| crystal | space group | case | functional | result | measured |
|---|---|---|---|---|---|
| tetragonal LaLu₂Cu | P4mm | - | r²SCAN+SOC | mean atomic volume 27 Å³ per atom | - |
| gamma-trisilicon tetranitride | - | under uniaxial strain of +3% in the [111] direction | r2SCAN | lowest Γ-point phonon frequency excluding acoustic modes (imaginary reported as negative) 303.3 1/cm; lattice thermal conductivity at room temperature, averaged over x, y and z 86.70 W/mK; basal-plane (⊥ c) lattice thermal conductivity at room temperature 87.84 W/mK; κ_L,c(300 K) 84.42 W/mK; mean κ_lat of the monoisotopic crystal at room temperature 88.75 W/mK | unstrained Si3N4 (P63/m): thermal conductivity = 69 W/(m K) (in the basal plane, 300 K); unstrained Si3N4 (phase not stated): thermal conductivity = 19 W/(m K) (ceramic, hot pressed); unstrained Si3N4 (β, P63/m): thermal conductivity = 180 W/(m K) (along c, from thermal diffusivity) |
| triclinic Ga₂OF₄ | P-1 | - | HSE06 | calculated minimum vertical gap between the valence and conduction bands 5.38 eV | - |
| orthorhombic CaYPdPt | Amm2 | - | r2SCAN | partial DOS of Ca 3d states at E_F per eV and Ca atom 0.26; partial DOS of Y 4d states at E_F per eV and Y atom 0.57; partial DOS of Pd 4d states at E_F per eV and Pd atom 0.080; partial DOS of Pt 5d states at E_F per eV and Pt atom 0.12 | - |
| AlInP₂(112) [zincblende (110)] covered by LaVO₄(010) | - | - | r²SCAN+rVV10 | work of separation W_sep 1.04 J m-2; shortest nearest-neighbour distance across the interface 1.83 Å; interface dipole potential -0.93 eV | - |
| rhombohedral PdNiF₆ | R-3 | (11-20) facet, 9.8 Å thick layer | PBEsol+U | maximum spin magnetic moment on a single atom 1.812 μB | - |
| tetragonal CuZn₂AlSe₄ | I-42m | holes in the valence band | HSE06 + SOC | Seebeck coefficient at 600 K and a carrier concentration of 1e+18 cm⁻³ 632 μV/K; Seebeck coefficient at 600 K and a carrier concentration of 1e+19 cm⁻³ 435 μV/K; Seebeck coefficient at 600 K and a carrier concentration of 1e+20 cm⁻³ 253 μV/K; Seebeck coefficient at 600 K and a carrier concentration of 1e+21 cm⁻³ 117 μV/K | - |
| cubic silver(I) hexafluoroarsenate (AgAsF₆) | Fm-3m | (111) facet | r2SCAN | E_vac − E_VBM 7.9 eV | - |